Computed values

crystal  space group  case  theory  remark  result  experimental value
CsAlGeSe<sub>4</sub>  I-4  -  r2SCAN meta-GGA  -  electronic permittivity 4.42  -
sodium-doped SnS with a dopant concentration of 10^18.56 cm⁻³, grown at 300 °C and anion share 1  -  -  VASP (PBEsol with hybrid band edges)  -  log10 of the holes per cm³ 18.61; supersaturation -0.274 eV  -
ordered Na<sub>0.5</sub>Li<sub>0.5</sub>I  Pmc2<sub>1</sub>  -  r2SCAN+rVV10  without LO-TO splitting  top optical phonon 302 cm-1  -
Hg<sub>3</sub>Nb<sub>3</sub>O<sub>9</sub>Se  I-42d  -  r2SCAN meta-GGA  -  calculated least direct gap 1.29 eV  -
Mg2CdHgTe4  Cm  +2% biaxial strain in the (010) plane  revPBE+D3(BJ)  -  hole mass (harmonic mean over directions) 0.252 m_e; energy relative to the unstrained cell 4.261 meV/atom; mean in-plane stress, positive in tension 1.132 GPa  -
ZrWSe2Te2  P3m1  V substituting for Zr, 1 in 4  rev-vdW-DF2  -  density of states within about 0.4 eV of the Fermi level 0.417 states/eV per atom; spin polarisation near the Fermi level 10.86 %; net spin moment of the cell 2.144 μB; largest spin moment on one atom 1.449 μB  -
ScTaPb<sub>3</sub>Ge  C2  -  GGA-PBE  -  volume 23.2 Å³/atom  -
CaCrF6  R-3  -  r2SCAN+U  -  volume 14.3 Å³/atom  volume 14.54 Å³/atom (diffraction)
Cs<sub>2</sub>TiSe<sub>3</sub>  Cmcm  -  GGA-PBE  -  net moment 0.00 μB/atom  -
ordered ZnTe<sub>0.6</sub>S<sub>0.4</sub>  I-4m2  -  DD-RSH-CAM with spin-orbit coupling  -  calculated excess of the least direct gap over the band gap by DD-RSH-CAM 0.00 eV  -
Rb2NaGdCl6  P21/c  pH: 7  a Pourbaix diagram (r2SCAN+rVV10, with tabulated energies of ions and oxides)  -  driving force to decompose in water at pH 7 and 1.23 V 0.46 eV per atom; share of its atoms other than O and H that dissolve or leave as gas at pH 7 and 1.23 V 100 %; volume of the solids with oxygen that it turns into at pH 7 and 1.23 V, over its own 0.0  -
WAs2  C2/m  -  r2SCAN meta-GGA  -  density 10.86 g/cm³; energy above competing phases 17 meV/atom; cohesive energy 4.63 eV/atom; states at Fermi level 0.35 per eV per atom  -